Simulation summary

Crystal	Space group	Case	Method	Remark	Result	measured
FrAuSe	Cmcm	on the lattice of FrAuS	DFT (r2SCAN)	-	static relative permittivity 7.0	-
GdFeO3-type YTiO₃	-	-	DFT (r2SCAN)	-	V/N 11.5 Å³ per atom	volume = 11.55 Å³/atom (293 K, diffraction)
tetragonal Ru-Sn compound RuSn₂	I4/mcm	-	PBEsol+SOC	-	a-axis resistivity at 300 K 19 μΩ cm; c-axis resistivity at 300 K 39 μΩ cm	-
Cs2S2O3	P21/c	-	DFT (r2SCAN)	-	E_form -1.68 eV/atom	-
orthorhombic Ni-Ir-Pt compound NiIr₂Pt	Pmm2	-	DFT (r2SCAN)	-	Ni 3d electron count per atom (filled states) 8.8; centre of gravity of the occupied Ni 3d states with respect to the Fermi energy -1.88 eV; Ir 5d electron count per atom (filled states) 7.8; centre of gravity of the occupied Ir 5d states with respect to the Fermi energy -3.91 eV; Pt 5d electron count per atom (filled states) 8.9; centre of gravity of the occupied Pt 5d states with respect to the Fermi energy -4.07 eV	-
orthorhombic AgGaS₂ (silver gallium sulfide)	Pna2₁	-	DFT (r2SCAN)	-	frequency of the highest polar LO mode 392 cm⁻¹	-
TaAl₃/GaN(000-1) stack	-	-	r2SCAN with HSE06 band edges	this method failed its lab check	n-SBH 1.41 eV; p-SBH 1.74 eV	-
rhombohedral HgGeCl₆	R-3	-	DFT-PBEsol	without LO-TO splitting	highest-frequency Γ mode without LO–TO splitting 303 cm⁻¹	-